First-principles data

Q: What does r2SCAN give for rock-salt CsI?
A: The mean linear expansion coefficient α at 300 K is 38.05 ppm/°C, the isobaric heat capacity Cp at T = 300 K is 52.32 J/(mol K) and the absolute entropy at 298.15 K is 126.04 J/(mol K).
Measurements on CsI (CsCl type, Pm-3m) find a heat capacity of 52.8 J/(mol K). Measurements on CsI (Pm-3m) find a linear thermal expansion coefficient of 50 10⁻⁶/K (298 to 323 K) and a standard entropy of 123.05 J/(mol K) (298.15 K).

Task: estimate the r2SCAN result for AlB2-type YB2.
Answer: mean linear expansion coefficient α at 300 K 6.455 ppm/°C, Grüneisen parameter at 300 K 1.300, isobaric heat capacity Cp at T = 300 K 54.99 J/(mol K) and absolute entropy at 298.15 K 46.41 J/(mol K)
When it is measured, the linear thermal expansion coefficient is 9.4 10⁻⁶/K (in the basal plane, 300 to 900 K).

Task: estimate the PBEsol result for tetragonal VLaO4 (space group No. 141).
Answer: mean linear expansion coefficient α at 300 K 3.346 ppm/°C, Grüneisen parameter at 300 K 0.534, isobaric heat capacity Cp at T = 300 K 114.00 J/(mol K) and absolute entropy at 298.15 K 127.50 J/(mol K)
When VLaO4 (P21/c) is measured, the linear thermal expansion coefficient is 9.74 10⁻⁶/K (303 to 1173 K, high-temperature powder XRD).

Q: What does r2SCAN give for tetragonal GaAgS2?
A: The mean linear expansion coefficient α at 300 K is 6.419 ppm/°C, the Grüneisen parameter at 300 K is 0.767, the isobaric heat capacity Cp at T = 300 K is 91.28 J/(mol K) and the absolute entropy at 298.15 K is 137.36 J/(mol K).
As measured, GaAgS2 (I-42d) has a linear thermal expansion coefficient of 3.33 10⁻⁶/K (chalcopyrite, 301 K, average over axes, X-ray powder diffraction), a heat capacity of 97.6 J/(mol K) (292 K) and a standard entropy of 145.1 J/(mol K) (298 K, EMF).

Q: What does PBEsol give for geikielite (TiMgO3)?
A: The mean linear expansion coefficient α at 300 K is 8.113 ppm/°C, the Grüneisen parameter at 300 K is 1.385, the isobaric heat capacity Cp at T = 300 K is 93.10 J/(mol K) and the absolute entropy at 298.15 K is 75.50 J/(mol K).
In the lab, it shows a linear thermal expansion coefficient of 9.2 10⁻⁶/K (313 to 673 K, commercial dielectric ceramic grade), a heat capacity of 91.9 J/(mol K) (298 K) and a standard entropy of 17.82 cal/(mol K) (geikielite, rhombohedral, 298 K).

Task: estimate the PET-OMAD-S (machine-learned potential) result for Co2Al3Si (space group Pn-3m).
Answer: mean linear expansion coefficient α at 300 K 15.96 ppm/°C, Grüneisen parameter at 300 K 2.518, isobaric heat capacity Cp at T = 300 K 136.56 J/(mol K) and absolute entropy at 298.15 K 141.48 J/(mol K)

Task: estimate the r2SCAN result for Ru4HfSi3 (space group Im-3m).
Answer: mean linear expansion coefficient α at 300 K 9.706 ppm/°C, Grüneisen parameter at 300 K 2.757, isobaric heat capacity Cp at T = 300 K 184.88 J/(mol K) and absolute entropy at 298.15 K 216.32 J/(mol K)

Q: What does PBEsol give for MnSi (space group No. 221)?
A: The mean linear expansion coefficient α at 300 K is 10.54 ppm/°C, the Grüneisen parameter at 300 K is 2.249, the isobaric heat capacity Cp at T = 300 K is 45.44 J/(mol K) and the absolute entropy at 298.15 K is 45.46 J/(mol K).
Experiment gives MnSi (P213) a heat capacity of 45.93 J/(mol K) (298.15 K) and a standard entropy of 11.096 cal/(mol K) (298 K).